Calculated properties

According to HSE06 hybrid DFT, orthorhombic GaLiSe2 has a calculated bandgap energy of 3.21 eV. As measured, it has a band gap of 3.66 eV (at 80 K, from the optical absorption edge, on a single crystal).
At the rMGGAC level, S (C2221) (+1.5% biaxial strain in the (001) plane) shows a calculated bandgap energy of 2.48 eV. Experiment gives unstrained S (native sulfur, Fddd) a band gap of 2.6 eV (approximate).
At the r2SCAN meta-GGA level, F4MgSr (I41/a, tetragonal) shows a calculated bandgap energy of 7.67 eV.
According to HSE06 hybrid DFT, B2S4Sr (Cc, monoclinic) has a calculated bandgap energy of 3.66 eV.
At the GW (G₀W₀@r²SCAN) level, C3H6MoN2O6 (P21/m) (at 1.5 GPa) shows a calculated bandgap energy of 5.41 eV.
At the GW (G₀W₀@r²SCAN) level, B1 INa shows a calculated bandgap energy of 6.23 eV. Measurements on it find a band gap of 5.8 eV.
According to HSE06 hybrid DFT, CoIrTe6 (R-3, rhombohedral) has a calculated bandgap energy of 0.00 eV.
According to HSE06 hybrid DFT, I6In2NaTi (P1, triclinic) has a calculated bandgap energy of 1.78 eV.
According to r2SCAN meta-GGA, Cu10PtRh (C2/m, monoclinic) has a calculated bandgap energy of 0.00 eV.
At the HISS level, GaP (on the r2SCAN structure) shows a calculated bandgap energy of 2.54 eV. Measurements on it find a band gap of 2.3 eV (zinc-blende, indirect).
According to HSE06 hybrid DFT, Cl2F4K2Mn (I4/mmm, tetragonal) has a calculated bandgap energy of 3.17 eV.
According to r2SCAN meta-GGA, Au10BiZn2 (Fmmm, orthorhombic) has a calculated bandgap energy of 0.00 eV.
At the HSE06 hybrid DFT level, Br5KPb2 (I4/mcm, tetragonal) shows a calculated bandgap energy of 3.78 eV. Experiment gives Br5KPb2 (monoclinic, P21/c) a band gap of 4.12 eV.
According to r²SCAN+rVV10, HgGaAlTe2Se2 (C2) has a calculated bandgap energy of 1.06 eV.
According to HSE06 hybrid DFT, AgCuIn2Se2Te2 (C2, monoclinic) has a calculated bandgap energy of 0.76 eV.
According to HSE06 hybrid DFT, Sc6Se5Te (C2/m, monoclinic) has a calculated bandgap energy of 0.00 eV.
At the DFT-LDA level, InLaTe2 (R3m, rhombohedral) shows a calculated bandgap energy of 0.00 eV.
According to DFT-LDA, LiTaO2 (P63/mmc) has a calculated bandgap energy of 1.93 eV.
At the GGA-PBEsol level, the Ba3Cu2Pd2 (010) surface (C2/m, monoclinic) (10.9 Å film) shows a calculated bandgap energy of 0.00 eV.
At the an optimally tuned hybrid level, F2O2S (P41212, tetragonal) shows a calculated bandgap energy of 11.61 eV.
According to HSE06 hybrid DFT, Br12Cs4LiMn3 (Im-3m, cubic) has a calculated bandgap energy of 0.00 eV.
At the HSE06 hybrid DFT level, F5LiTl4 (I4/m, tetragonal) shows a calculated bandgap energy of 3.26 eV.
According to HSE06 hybrid DFT, CaAl9ZrO15(BO3) (P63/m) has a calculated bandgap energy of 6.68 eV.
At the HSE06 hybrid DFT level, Lu2Si2O7 (P43212) shows a calculated bandgap energy of 7.03 eV. In experiments on Lu2Si2O7 (C2/m), the optical gap is 7.15 eV (10 K, exciton peak in synchrotron VUV luminescence excitation).